DFT results

With PBEsol, we obtain for TiV2CrC4 (R3m) a computed band gap of 0.00 eV.
Calculations on Ta4MnNb5Ni2 (C2/m) with PBEsol yield a computed band gap of 0.00 eV.
Calculations on La2Mg3Zn3Ge3 (P-62m) with r2SCAN yield a single-crystal elastic constant C11 of 147 GPa, a single-crystal elastic constant C12 of 34.1 GPa, a single-crystal elastic constant C13 of 33.5 GPa, a single-crystal elastic constant C33 of 148 GPa and a single-crystal elastic constant C44 of 64.8 GPa.
With HISS, we obtain for the Pt2Ni3Al5(110) surface (P4/mmm) (4.2 Å thick film) an electron work function of 5.00 eV.
Calculations on a neutral vacancy on the silver sublattice in Mg8YAg4 (C2/m) (26-atom cell, chemical potentials of the pure elements) with PBEsol yield a defect formation energy of 1.40 eV.
With r2SCAN, we obtain for orthorhombic PdGe an average DOS within approximately ±0.2 eV of the Fermi level of 0.230 states/eV per atom, a GH of 52.04 GPa, a Young's modulus (Voigt–Reuss–Hill average) of 138.6 GPa, a νH of 0.331, a longitudinal sound speed in the polycrystalline material of 4.733 km s⁻¹ and a transverse sound velocity vt of the polycrystalline aggregate of 2.377 km s⁻¹.
With r2SCAN+rVV10, we obtain for Ni5Ir (C2/m) an elongation of the crystal's equilibrium form of 1.02, a degree of flatness of the equilibrium particle shape of 1, a ⟨γ⟩_Wulff of 2.617 J/m², an energy of formation for a particle 5 nanometres in size of 0.247 eV per atom and a Wulff shape sphericity Ψ of 0.93.
Calculations on Ba2CaGa2P4 (C2/m) with HSE06 + spin-orbit coupling yield an intrinsic thermopower at 600 K of -305 uV/K and an intrinsic thermopower at 900 K of -230 uV/K.
Calculations on EuPtIn4 (Cmcm) with r2SCAN yield a mean atoms-in-molecules (AIM) charge on Eu of 1.28 e, a mean atoms-in-molecules (AIM) charge on Pt of -1.46 e and a mean atoms-in-molecules (AIM) charge on In of 0.04 e.
Calculations on a zinc antisite on the silver site in AgZnPS4 (Pna2_1) with r2SCAN with HSE06 band edges (remark: further charges may be stable) yield a zero-phonon line for hole capture in charge state -1 of 2.36 eV, a lattice reorganization energy λ (h⁺ capture, initial q = -1) of 0.72 eV, an average vibrational quantum for hole capture by a center of charge -1 of 26 meV, a classical hole capture barrier (q = -1) of 0.92 eV, a photoluminescence peak energy for radiative recombination of a valence-band hole with the defect in charge state -1 of 1.63 eV and a photoluminescence linewidth at 300 K for recombination of a valence-band hole with the defect in charge state -1 of 0.47 eV.
With r2SCAN+U, we obtain for Y3Fe2Al3O12 (Ia-3d) (temp. 600 K) a phononic part of the thermal conductivity of 3.7 W/(m K), a lattice contribution to thermal conductivity in the isotopically pure limit of 4.0 W/(m K), a phonon thermal conductivity for a grain size of 100 nm of 2.9 W/(m K), a thermal diffusivity of the lattice of 1.1 mm²/s, a heat capacity at constant volume (Cv) of 3.33 MJ/(m³ K) and a specific-heat-weighted anharmonic phonon linewidth in percent of frequency of 3.5.
With revPBE, we obtain for rhombohedral BiI3 (R-3) (remark: it relaxed far from the starting structure) a computed smallest valence-to-conduction band separation at the same k-point of 2.66 eV. As measured, BiI3 (R-3) has a smallest direct gap of 1.96 eV (single crystal, spectroscopic ellipsometry).
With r2SCAN+rVV10, we obtain for C12H10CuN6S2 (C2/c) an average Bader volume of Cu of 11.0 Å³, an average Bader volume of C of 9.6 Å³, an average Bader volume of N of 15.3 Å³, an average Bader volume of H of 5.1 Å³ and an average Bader volume of S of 30.0 Å³.
Calculations on RbTlInCl6 (P312) with r2SCAN+rVV10 yield a per-atom electron population of the occupied Rb(4p) states of 6.0, a VBM-referenced center of mass of the occupied Rb 4p partial DOS of -9.88 eV, a per-atom electron population of the occupied Tl(6s) states of 1.5, a VBM-referenced center of mass of the occupied Tl 6s partial DOS of -4.44 eV, a per-atom electron population of the occupied Tl(6p) states of 1.0 and a per-atom electron population of the occupied In(5s) states of 0.8.
With LDA, we obtain for La4BiSbSe2 (P2/m) (remark: doubtful: it includes the strain energy of another functional's geometry) a formation energy of -1.61 eV per atom.
Calculations on zinc-blende CoO with r2SCAN+U yield a rigidity modulus of 37.0 GPa, a Young's modulus E of 102 GPa, a Poisson's coefficient ν of 0.38, a calculated density of 5.25 g/cm³, a bulk modulus −V(∂P/∂V) of 144 GPa and a universal elastic anisotropy index of 2.5. As measured, CoO (Fm-3m) has a shear modulus of 71.3 GPa (298 K). As measured, CoO (cubic, Fm-3m) has a Young's modulus of 186 GPa (polycrystal, 293 K, isotropic average from single-crystal data). As measured, CoO (halite, Fm-3m) has a bulk modulus of 191 GPa (static compression). As measured, CoO (rock salt, Fm-3m) has a Poisson's ratio of 0.326 (single crystal, 303 K, Hill average from single-crystal constants, ultrasonic pulse) and a density of 6.438 g/cm³ (299 K, X-ray density).
Calculations on AsSe2 (C2/m) with r2SCAN+rVV10 yield a per-atom electron population of the occupied As(4s) states of 1.9, a VBM-referenced center of mass of the occupied As 4s partial DOS of -10.51 eV, a per-atom electron population of the occupied As(4p) states of 2.8, a per-atom electron population of the occupied Se(4p) states of 4.2 and a VBM-referenced center of mass of the occupied Se 4p partial DOS of -3.23 eV.
Calculations on a vertical BN/ZrSe3 heterostructure of monolayers with r2SCAN+rVV10 with HSE06 band edges (remark: this method failed a lab check: barrier for holes) yield a VBM of the bottom layer relative to the top layer of 0.913 eV.
Calculations on Ca3SbP (R3c) with r2SCAN+rVV10 yield a formation energy of -1.25 eV per atom.
With r2SCAN, we obtain for HfZn4 (Imma) an unscreened Drude plasma energy of 4.30 eV, a minimum principal-axis bare plasma energy ħω_p,min of 4.17 eV, an energy of the lowest plasmon mode of 14.14 eV, a negative of the ratio of the real to the imaginary part of the permittivity at 633 nm of 0.17, a solar absorptivity of the opaque material of 41 % and a VLT (10 nm film) of 22 %.
Calculations on LaPdPt (Cmcm) with r2SCAN yield an ε′(633 nm) of 2.9 and an imaginary part of the dielectric constant at a wavelength of 633 nm of 18.
Calculations on Cs3Y2PuTe6 (C2/m) with r2SCAN+rVV10 yield a size of the spin moment per plutonium atom with spin-orbit interaction included of 4.80 μB and a net spin magnetisation including spin-orbit coupling of 4.87 μB per formula unit.
With r2SCAN with HSE06 band edges, we obtain for ZrN on a ZnO(0001) substrate (remark: this method failed its lab check) a Schottky barrier height for electrons of -0.29 eV and a Schottky barrier height for holes of 2.79 eV.
With r2SCAN, we obtain for Y2Ir5P2 (P4/mmm) a maximum ρλ over the transport axes of 35.3 ×10⁻¹⁶ Ω m².
With the study of doping limits (r2SCAN+rVV10, against HSE06's band edges), we obtain for Ga3Se2S (Cmcm) a p-type doping limit relative to the valence band maximum of -0.73 eV.
With r2SCAN, we obtain for Gd2CoAl4Ge2 (I4/mmm) an average Bader volume of Gd of 18.7 Å³, an average Bader volume of Co of 31.9 Å³, an average Bader volume of Al of 9.4 Å³ and an average Bader volume of Ge of 29.9 Å³.
With r2SCAN+rVV10, we obtain for BiSb2 (Cm) an incompressibility of 38 GPa.
Calculations on Nb5V3Au4 (P1) with SevenNet-l3i5 (machine-learned potential) (remark: doubtful: it relaxed to a cell whose proportions differ from the given one's by over 8%) yield a GH of 35.62 GPa, a Young's modulus (Voigt–Reuss–Hill average) of 99.77 GPa, a highest Gamma-point phonon wavenumber of the calculated cell of 236.2 cm⁻¹, a mixing energy relative to V2Au and Nb2Au in the C2/m structure of -35.71 meV per atom, a νH of 0.400 and a longitudinal sound speed in the polycrystalline material of 4.330 km s⁻¹.
Calculations on the YCoNi(211) surface (Imma) with r2SCAN yield a surface energy per unit area of 1.57 J/m².
Calculations on Ag3RhF6 (C2/m) with r2SCAN + spin-orbit coupling yield a ΔSO of 0.15 eV, a spin-orbit-induced spin splitting in the valence band of 0.00 meV, a k-linear spin-splitting coefficient of the valence band of 0.00 eV Å, a conduction-band spin splitting Δc of 0.00 meV and a conduction-band spin-splitting coefficient α of 0.00 eV Å.
With PBEsol + spin-orbit coupling, we obtain for WAl5 (P6_322) an a-axis plasma energy of 4.1 eV and a Drude plasma energy ħω_p in the c direction of 3.4 eV.
Calculations on SrLaCuGaO5 (Cc) with r2SCAN+U yield a Vzz(Sr) of -2.65 ×10²¹ V/m², a Sr quadrupolar asymmetry parameter ηQ of 0.98, an absolute value of the nuclear quadrupole coupling constant of strontium of 19.5 MHz, a highest Sr NQR frequency of 2.99 MHz, a Vzz(La) of -11.4 ×10²¹ V/m² and a La quadrupolar asymmetry parameter ηQ of 0.38.